- tetragonal Al4Co5In(101) (space group #123), 5.6 Å thick film: PET-OMat-S (machine-learned potential) E_surf 2.21 J/m2
- tetragonal FrLiSe2Zn (space group #119): r2SCAN+rVV10 formation enthalpy -1.25 eV per atom
- SrCuSeF (space group P4/nmm), F vacancy: r2SCAN with HSE06 band edges ZPL for capture of a valence-band hole (initial charge state 0) 1.67 eV, relaxation energy E_rel (hole capture, initial charge 0) 0.64 eV, avg. phonon energy (h⁺ capture at q = 0) 22 meV, lower bound on the electron–phonon coupling strength (Huang–Rhys S) for hole capture at defect charge 0 29.3, classical activation barrier to radiationless hole capture at a centre of charge 0 0.41 eV, emission peak energy for radiative hole capture in charge state 0 1.03 eV
- Ta44MnB90 (space group C2/m): r²SCAN (remark: the magnetic order is undecided) maximum on-site magnetic moment 3.56 μ_B, μ_0M 0.04 T, magnitude of the spin polarization at the Fermi level 0.00 %
- hexagonal Ni3SiW2 (space group #194): r²SCAN mean net atomic charge of W from Bader analysis 0.57 e, mean net atomic charge of Ni from Bader analysis -0.42 e, mean net atomic charge of Si from Bader analysis 0.14 e
- trigonal BaCl6LiSb (space group #149): r2SCAN+rVV10 effective mass of electrons 0.97 m_e
- Fe2MnGa (space group I4/mmm): r²SCAN DOS at E_F 0.95 per eV per atom
- ferroelectric LiNbO3 (space group #161), Ti_Li defect: HSE (remark: further charges may be stable) ε(3+/2+) − E_v 3.77 eV, E_c − ε(3+/2+) 1.35 eV, ε(2+/+) − E_v 4.38 eV, E_c − ε(2+/+) 0.74 eV
- C7H6O4S3 (space group P21/c): r2SCAN+rVV10 number of 2p electrons per carbon atom in filled states 2.4, normalized first moment of the occupied C 2p projected density of states about the VBM -5.93 eV, number of 1s electrons per hydrogen atom in filled states 0.7, normalized first moment of the occupied H 1s projected density of states about the VBM -5.70 eV, number of 2p electrons per oxygen atom in filled states 4.3, normalized first moment of the occupied O 2p projected density of states about the VBM -4.58 eV
- ScRhAl (space group P-62m): r²SCAN Sc 3d partial density of states at the Fermi level per eV per Sc atom 0.75, Rh 4d partial density of states at the Fermi level per eV per Rh atom 0.34, Al 3p partial density of states at the Fermi level per eV per Al atom 0.50
- cubic H6HfLiMn (space group #216): r²SCAN bulk modulus B 116 GPa
- Ba5PtAg2O (space group Cmc21): r²SCAN mean atomic volume 36.8 A^3/atom
- Mo3SnS7Te (space group P3m1), +1% uniaxial strain along [1-100]: r2SCAN+D3(BJ) calculated band-gap energy 0.00 eV
- LaIr3B2 (space group P6/mmm): GGA-PBEsol mean atomic volume 13.6 A^3/atom [lab value: volume = 13.82 Å³/atom (diffraction)]
- tetragonal Fe4LaSi4 (space group #87): r²SCAN La 5d partial density of states at the Fermi level per eV per La atom 0.44, La 4f partial density of states at the Fermi level per eV per La atom 0.15, Fe 3d partial density of states at the Fermi level per eV per Fe atom 1.01, Si 3p partial density of states at the Fermi level per eV per Si atom 0.18
- cubic Ag3AuSe2 (space group #214): r²SCAN formation enthalpy -0.15 eV per atom [lab value: formation enthalpy = -77.17 kJ/mol (powder, 298.15 K, EMF of solid-state galvanic cells)]
- trigonal O6SnSrTe (space group #149): r2SCAN shifted to the HSE06 gap n(0) 1.78, electronic dielectric constant 3.19, real part of the complex refractive index at 589 nm 1.81, long-wavelength birefringence 0.048, birefringence at 589 nm 0.051, Abbe number 45
- hexagonal C3In5N (space group #186): GGA-PBEsol formation enthalpy 0.77 eV per atom
- orthorhombic IrTa (space group #63): HSE03 calculated band-gap energy 0.00 eV
- orthorhombic KO6ScSe2 (space group #62): r²SCAN a-axis hole mass m_h,a 1.2 m_e, hole mass parallel to the c-axis 2.3 m_e, m_h* along b 5.9 m_e
- Y6Pd5Sn (space group Cmmm): r²SCAN number of 5p electrons per tin atom in filled states 3.1, tin 5p band centre (filled states only, Fermi level at zero) -2.49 eV
- tetragonal AgCu2S4Sb (space group #121): HSE formation enthalpy -0.28 eV per atom
- triclinic F2Mn2O (space group #1): r2SCAN+U spacing between the uppermost valence band and the next one of like spin 0.20 eV, absolute energy difference between the majority- and minority-spin VBMs 0.23 eV
- TiGeO4 (space group P21/c): r²SCAN Ge quadrupolar coupling magnitude 11.3 MHz, highest-frequency Ge NQR line 1.87 MHz